Calculations on the (013) surface plane of Co2Be intermetallic (Pnma, no. 62) with r2SCAN yield a surface energy σ of 2.3 J/m².
With r2SCAN+U, we obtain for strontium uranium fluoride (Sr2UF8) (C2/m, no. 12) a calculated band gap of 2.2 eV.
Calculations on Mg2MnMoO6 (P1) with r2SCAN+U yield a NN Mo–O separation of 1.83 Å, a NN Mn–O separation of 1.90 Å and a NN Mg–O separation of 2.00 Å.
Calculations on a film of PtF4(010) on monoclinic ZrO2(110) with r2SCAN+rVV10 yield a smallest cross-interface atomic separation of 2.04 Å.
Calculations on a SiB3(100)/LiAlGe(110) junction, fit 2 with r2SCAN+rVV10 with HSE06 band edges yield a valence band offset E_v(film) − E_v(substrate) of -1.72 eV and a conduction band offset E_c(film) − E_c(substrate) of 0.144 eV.
With r2SCAN+rVV10, we obtain for rubidium silver uranium selenide (RbAgUSe3) (Cmcm, no. 63) an average Bader charge of Rb of 0.81 e, an average Bader charge of Ag of 0.16 e, an average Bader charge of U of 1.97 e and an average Bader charge of Se of -0.98 e.
Calculations on substitutional Nb on the W site in 2H-WSe2 with HSE06 yield a magnetic moment (q = -1) of 0 μB.
Calculations on WSTe (R3m, no. 160) (under 2 GPa) with rev-vdW-DF2 yield a lowest q = 0 optical phonon frequency ν_opt (minus sign if imaginary) of 152.8 cm^-1, an average lattice thermal conductivity at 300 K of 28.73 W/(m K), a κ_L (⊥ c, 300 K) of 40.29 W/(m K), a κ_L,c(300 K) of 5.589 W/(m K) and an average κ_L at 300 K (isotopically pure) of 30.55 W/(m K).
With r2SCAN, we obtain for CuMoO4-III a ratio of bulk modulus to shear modulus of 1.97, a v_l of 5.63 km s⁻¹, a v_t of 3.10 km s⁻¹, an average acoustic velocity of 3.45 km s⁻¹, a Debye temperature T_D of 460 K and a lower limit of lattice thermal conductivity of 1.3 W/(m K).
With r2SCAN+rVV10, we obtain for an Ir(111) contact to 1L PdSe2 (remark: the sheet didn't stay whole) a work of adhesion W_adh for rigid separation of 3.033 J/m², an interlayer distance of 2.171 Å, a work function Φ of the contact of 5.625 eV and a vacuum level change (sheet-covered minus bare surface) of -0.430 eV.
Calculations on MgZr12Al3 intermetallic (P4/mmm, no. 123) with r2SCAN (remark: metallic, and in good metals electrons carry most of the heat) yield a ratio of bulk modulus to shear modulus of 1.78, a v_l of 5.38 km s⁻¹, a v_t of 3.05 km s⁻¹, an average acoustic velocity of 3.39 km s⁻¹, a Debye temperature T_D of 364 K and a lower limit of lattice thermal conductivity of 0.83 W/(m K).
With r2SCAN+rVV10, we obtain for C5H4LiNO3S (P-1) a ∂E_g/∂p of -44.5 meV/GPa, a calculated hydrostatic deformation potential of the gap (dE_g/dlnV) of 0.84 eV, a calculated dE_g^dir/d ln V of 0.97 eV and a B of 18.9 GPa.
Calculations on C on O's site in MgSe2O5 (Pbcn) (site 4c at 0 0.43 0.25) with r2SCAN with HSE06 band edges (remark: further charges may be stable) yield an unpaired-spin count for q = +2 of 0.00, an unpaired-spin count for q = +1 of 1, an unpaired-spin count for q = 0 of 0.00 and an unpaired-spin count for q = -2 of 0.00.
Calculations on Sc4AgGa3 intermetallic (P4/mmm, no. 123) with r2SCAN yield an ω_p of 2.9 eV, an RMS Fermi speed of 0.32 ×10⁶ m/s, an ω_log of 10 meV, a λ-weighted rms phonon frequency √⟨ω²⟩ of 17 meV, an EPC constant λ × second moment of the phonon energy ⟨ω²⟩ of 85 meV² and an energy below which phonons contribute 50% of the EPC constant λ of 10 meV.
With r2SCAN, we obtain for lanthanum gallium antimonide (La10Ga3Sb3) (P-62m, no. 189) a Bader volume averaged over La sites of 29.0 Å^3, a Bader volume averaged over Ga sites of 37.4 Å^3 and a Bader volume averaged over Sb sites of 41.0 Å^3.
With r2SCAN+U+rVV10 shifted to the HSE06 gap, we obtain for barium vanadium chloride (Ba2VCl6) (P21/c, no. 14) a direct absorption onset at α = 1 μm⁻¹ of 5.12 eV, a calculated absorption edge offset above E_g of 0.73 eV, a direct absorption onset at α = 10 μm⁻¹ of 6.81 eV, an optical absorption coefficient for vertical transitions at a wavelength of 589 nm of 0.00 per μm and an ideal solar cell efficiency for a 0.5 μm thick absorber with direct absorption only of 0.0 %.
Calculations on PbSi3C3Sn (Pm) (+2% biaxial strain in the (001) plane) with HSE06 yield a calculated band gap of 0.0 eV.
Calculations on a MgS0.3125Se0.125Te0.5625/In0.4375Ga0.5625P0.3125Sb0.6875 heterostructure on GaSb(110) with HSE06 with spin–orbit coupling yield a valence band offset E_v(first layer) − E_v(second layer) of -1.576 eV, a calculated bandgap of the first layer of 2.856 eV and a calculated bandgap of the second layer of 0.393 eV.
With r2SCAN, we obtain for hafnium gold silicide (Hf2AuSi2) (P4/mbm, no. 127) a number of electrons in occupied 5d states per Hf atom of 3.4, a normalized first moment of the occupied Hf 5d projected density of states about E_F of -3.19 eV, a number of electrons in occupied 5d states per Au atom of 9.5, a normalized first moment of the occupied Au 5d projected density of states about E_F of -6.11 eV, a number of electrons in occupied 3p states per Si atom of 3.0 and a normalized first moment of the occupied Si 3p projected density of states about E_F of -4.65 eV.
Calculations on Mg4Pd5Pt4 intermetallic (I4/m, no. 87) with r2SCAN yield a number of electrons in occupied 4d states per Pd atom of 9.5, a normalized first moment of the occupied Pd 4d projected density of states about E_F of -2.67 eV, a number of electrons in occupied 5d states per Pt atom of 9.2 and a normalized first moment of the occupied Pt 5d projected density of states about E_F of -2.84 eV.
Calculations on Mn7Pd intermetallic (Im-3m, no. 229) with PBEsol yield a lowest q = 0 optical phonon frequency ν_opt (minus sign if imaginary) of -55.93 cm^-1.
With r2SCAN+rVV10, we obtain for nickel telluride (Ni3Te2) (C2/m, no. 12) an average Bader charge of Ni of 0.00 e and an average Bader charge of Te of -0.01 e.
Calculations on cesium lithium fluoride (CsLiF2) (C2/c, no. 15) with r2SCAN yield an elastic shear modulus of 11.8 GPa, a Young's modulus of 31.5 GPa, a Poisson's ratio ν of 0.34, a ρ_calc of 4.17 g cm⁻³, a B of 31.9 GPa and a universal anisotropy index A^U of 1.4.
Calculations on lanthanum indium tin telluride (LaIn2SnTe4) (P2/m, no. 10) with r2SCAN+rVV10 yield a zz component of the La electric-field-gradient tensor in its principal axis system of 1.16 ×10²¹ V/m², a (V_xx − V_yy)/V_zz at the La site of 0.79, a size of the La NMR quadrupolar coupling C_Q of 5.79 MHz, a position of the highest-frequency peak in the lanthanum NQR spectrum of 1.16 MHz, a zz component of the Sn electric-field-gradient tensor in its principal axis system of 3.53 ×10²¹ V/m² and a (V_xx − V_yy)/V_zz at the Sn site of 0.47.
With r2SCAN+rVV10, we obtain for a-Zr16.2Si8.8Hf5.8La3O66.2 (remark: a learned potential made the glass; this method failed its lab check; its conductivities tend to be low) an Allen-Feldman thermal conductivity at 100 K of 0.399 W/(m K), an Allen-Feldman thermal conductivity at 150 K of 0.556 W/(m K), an Allen-Feldman thermal conductivity at 200 K of 0.669 W/(m K), an Allen-Feldman thermal conductivity at 250 K of 0.749 W/(m K), an Allen-Feldman thermal conductivity at 400 K of 0.880 W/(m K) and an Allen-Feldman thermal conductivity at 500 K of 0.921 W/(m K).
Calculations on Ni6CoPt intermetallic (P-6m2, no. 187) with PBEsol+SOC yield a net magnetization of 0.7 μB/atom.
Calculations on K2CaCr2O8·2H2O (P-1) with r2SCAN yield a zz component of the K electric-field-gradient tensor in its principal axis system of 1.08 ×10²¹ V/m², a (V_xx − V_yy)/V_zz at the K site of 0.72, a size of the K NMR quadrupolar coupling C_Q of 1.58 MHz, a position of the highest-frequency peak in the potassium NQR spectrum of 0.856 MHz, a zz component of the Ca electric-field-gradient tensor in its principal axis system of -1.35 ×10²¹ V/m² and a (V_xx − V_yy)/V_zz at the Ca site of 0.49.
Calculations on ThWO4(TeO3) (P21/c, no. 14) with r2SCAN yield a V/N of 14 Å³ per atom. Experimentally, ThWO4(TeO3) (P21/c) has a volume of 13.47 Å³/atom (293 K, diffraction).
With r2SCAN, we obtain for LaYTeO6 (P-31c, no. 163) a ratio of bulk modulus to shear modulus of 2.32, a v_l of 5.93 km s⁻¹, a v_t of 3.10 km s⁻¹, an average acoustic velocity of 3.47 km s⁻¹, a Debye temperature T_D of 420 K and a lower limit of lattice thermal conductivity of 1.1 W/(m K).
With r2SCAN with HSE06 band edges, we obtain for substitutional Cl on the O site in columbite-type MgV2O6 (position 8d, fractional coordinates 0.1, 0.4, 0.05, growth limit with the lowest E_form for this defect) (remark: further charges may be stable) an E_form at the VBM (q = +1) of -0.04 eV and an E_form at the VBM (q = 0) of 2.59 eV.
Calculations on Ru2GeGa (P4/mmm, no. 123) with PBEsol+DMFT yield a largest screened d-shell local moment in the paramagnetic phase of 0.055 μB, a largest equal-time local magnetic moment of any d shell of 1.440 μB and a quasiparticle mass enhancement of 1.150.
With the RPA on a reaction (on r2SCAN's orbitals), we obtain for CoGa2 intermetallic (P4/mmm, no. 123) an energy released on reaction with solid S (RPA) of 1.36 eV per S atom.